Computed values

## crocoite (PbCrO4)
vdW-DF-cx results
volume: 14.5 Å³/atom
measured: volume 14.62 Å³/atom (diffraction)

## Ge3Sn4 (space group C2/m, No. 12)
r²SCAN results
volume: 25.0 Å³/atom

## AlSiCN (space group P3m1, No. 156)
r2SCAN+rVV10 results
shear modulus: 157 GPa
Young's modulus: 380 GPa

## ordered Mg0.5Zn0.5SnAs2 (space group I-4, No. 82), Cu substitutional on Zn
the study of a defect (r2SCAN+rVV10, along one configuration coordinate) results
width of the defect's emission band at half its height, at 300 K: 0.13 eV

## InGa5PBi5 (space group Pmm2, No. 25)
PET-OMat-S (machine-learned potential) results
remark: without LO-TO splitting
top optical phonon: 253 cm-1

## Ca5STe4 (space group I-4m2)
LDA results
energy of formation: -1.53 eV/atom

## MgAu8Ge2 (space group C2/m, No. 12)
r²SCAN results
interband ε2 (3 eV): 8.8
interband ε2 (5 eV): 4.9

## RbBa2O6At (space group R-3, No. 148)
LDA results
hole mass (harmonic mean over directions): 1.778 m_e